When MgCdTe<sub>2</sub> (P3m1) is calculated with PBE+D3(BJ), the calculated smallest direct gap is 1.383 eV. We ran r2SCAN meta-GGA on ScYGaN<sub>3</sub> (P3m1) and found that its calculated smallest direct gap is 2.237 eV. When BaS (Fm-3m) is measured, the smallest direct gap is 3.94 eV (NaCl structure, 2 K, at X). We ran DFT-LDA on NaCl-type barium sulfide and found that its calculated smallest direct gap is 1.983 eV. We ran r2SCAN meta-GGA on monoclinic barium bismuthate (C2/m) (-1.2% equibiaxial strain in (010)) and found that its calculated smallest direct gap is 1.268 eV. We ran HSE06 hybrid DFT on YSc<sub>2</sub>InN<sub>4</sub> (Pmm2) ((001) in-plane biaxial strain of +2%, no out-of-plane cell relaxation) and found that its calculated smallest direct gap is 1.829 eV. Experiment gives unstrained SnS2 (CdI2 type, P-3m1) a smallest direct gap of 2.88 eV (single crystal, forbidden direct transitions, optical absorption). When berndtite (tin disulfide) (P-3m1) ((0001) in-plane biaxial strain of +1%, no out-of-plane cell relaxation) is calculated with GW (G₀W₀@PBE), the calculated smallest direct gap is 2.193 eV. When unstrained AlAs (zincblende, F-43m) is measured, the smallest direct gap is 3.03 eV (300 K, excitonic gap, high impurity content, photoluminescence). We ran mBJ on zinc-blende AlAs (F-43m) (on the lattice of GaAs) and found that its calculated smallest direct gap is 2.951 eV. When the (11-20) facet of InGaAsP (P3m1) (t<sub>film</sub> = 4.1 Å) is calculated with PBE0@PBE, the calculated smallest direct gap is 3.284 eV. When CdPbS<sub>2</sub> (P-4m2) (using the CdHgS<sub>2</sub> cell parameters) is calculated with GLLB-SC, the calculated smallest direct gap is 2.161 eV. When bulk WS2 (3R, R3m) is measured, the smallest direct gap is 2.06 eV (77 K, A exciton transition energy, exciton binding not added). We ran HSE06 hybrid DFT on an isolated sheet of rhombohedral tungsten disulfide (number of layers: 1) and found that its calculated smallest direct gap is 2.434 eV. We ran rev-vdW-DF2 on CuAu-ordered GaAlAs<sub>2</sub> (+1.2% equibiaxial strain in (110)) and found that its calculated smallest direct gap is 0.705 eV. When BP (F-43m) is measured, the smallest direct gap is 4.25 eV (film, photo- and electroreflectance). When zinc-blende boron phosphide ((111) in-plane biaxial strain of -4.5%, no out-of-plane cell relaxation) is calculated with PBE+D3(BJ), the calculated smallest direct gap is 2.807 eV. We ran HSE06 hybrid DFT on LiCuO<sub>2</sub> (C2/m) and found that its calculated smallest direct gap is 2.754 eV. When unstrained CdTe (cubic, F-43m) is measured, the band gap is 1.44 eV (direct). When zinc-blende cadmium telluride (+1% equibiaxial strain in (001)) is calculated with GW (G₀W₀@PBE), the calculated smallest direct gap is 1.306 eV. Experimentally, HgTe (F-43m) at ambient pressure has a band gap of 0 eV (a semimetal, at an unstated temperature). We ran PBEsol0 on coloradoite (mercury telluride) (under 6 GPa) and found that its calculated smallest direct gap is 0.838 eV. As measured, InP (F-43m) at ambient pressure has a band gap of 1.35 eV (300 K). When zinc-blende indium phosphide (under 2 GPa) is calculated with HSE06 hybrid DFT, the calculated smallest direct gap is 1.660 eV.